When electrons in uranyl difluoride (UO2F2) (No. 166) is calculated with HSE06 + spin-orbit coupling (remark: The electrons are so heavy that they may hop rather than move in bands, which the calculation assumes), the 900 K Seebeck coefficient when doped to 1e+18 carriers per cubic centimeter is -909 μV K⁻¹, the 900 K Seebeck coefficient when doped to 1e+19 carriers per cubic centimeter is -711 μV K⁻¹, the 900 K Seebeck coefficient when doped to 1e+20 carriers per cubic centimeter is -512 μV K⁻¹ and the 900 K Seebeck coefficient when doped to 1e+21 carriers per cubic centimeter is -313 μV K⁻¹.
We ran r2SCAN+U+rVV10 on YMoO3 (Pnma) and found that its bulk modulus is 190 GPa.
When YMg3Cu8 (No. 160) is calculated with DFT (r2SCAN), the unscreened Drude ħω_p is 4.40 eV, the lowest principal unscreened plasma frequency is 3.93 eV, the lowest plasmon frequency is 11.98 eV, the localized surface plasmon resonance quality factor −ε1/ε2 at 633 nm is 1.1, the solar absorptivity of the opaque material is 26 % and the visible light transmittance of a 10 nm film is 36 %.
We ran r2SCAN + spin-orbit coupling on electrons in Sb2TeS2 (No. 166) (remark: The undoped crystal's own electrons and holes change the coefficient by 10 μV/K or more up to 10¹⁹ per cm³ at 900 K, and the second set's often at heavier doping and lower temperature too. Those values hang on the gap, and on giving electrons and holes the same relaxation time. r2SCAN usually makes a gap too narrow. HSE06 gives these bands a gap of 1.08 eV) and found that its highest power factor normalised by the relaxation time at 300 K is 14 ×10¹⁰ W/(m K² s), its highest power factor normalised by the relaxation time at 600 K is 39 ×10¹⁰ W/(m K² s) and its highest power factor normalised by the relaxation time at 900 K is 70 ×10¹⁰ W/(m K² s).
When cerium orthophosphate (CePO4) (No. 14) is calculated with r2SCAN+D3, the lattice parameter a is 6.457 Å, the lattice constant b is 7.019 Å, the c-axis lattice parameter is 8.195 Å and the interaxial angle β is 126.40 deg. When CePO4 (P21/c) is measured, b = 7.025 Å (powder X-ray diffraction, on the paper's own axes).
We ran DFT (r2SCAN) on YMn4Fe8 (No. 139) and found that its n(Y 4d) per atom summed over filled states is 2.3, its band center ε_4d − EF of occupied Y states is -2.31 eV, its n(Mn 3d) per atom summed over filled states is 5.8, its band center ε_3d − EF of occupied Mn states is -2.77 eV, its n(Fe 3d) per atom summed over filled states is 6.7 and its band center ε_3d − EF of occupied Fe states is -2.67 eV.
We ran DFT (r2SCAN) on the WRh3/AlP(110) interface and found that its γ_int is 0.92 J/m².
When a Cu-site vacancy (V(Cu)) in příbramite (copper antimony diselenide) is calculated with r2SCAN+rVV10 with HSE06 band edges, the charge-state transition level (0/−) referenced to the VBM is 0.02 eV and the charge-state transition level (0/−) under the CBM is 1.18 eV.
We ran r2SCAN+rVV10 on KMgInAs2 (C2/m) and found that its energy above the convex hull is 72 meV/atom, its cohesive energy per atom is 2.92 eV atom⁻¹ and its theoretical density is 3.72 g/cm^3.
When LaZrTaIr2 (No. 119) is calculated with DFT (r2SCAN), the DOS at the Fermi level (SOC included) is 0.56 per eV per atom and the cohesive energy including spin-orbit coupling is 6.73 eV atom⁻¹.
We ran r2SCAN+rVV10 on GaAs(100) (F-43m) on a Cu2ZnSnS4(100) (I-4) substrate and found that its shortest distance across the interface is 2.32 Å.
When Zn4Al5 (No. 139) is calculated with DFT (r2SCAN), the ρλ product along the least favorable axis is 6.66 ×10⁻¹⁶ Ω m².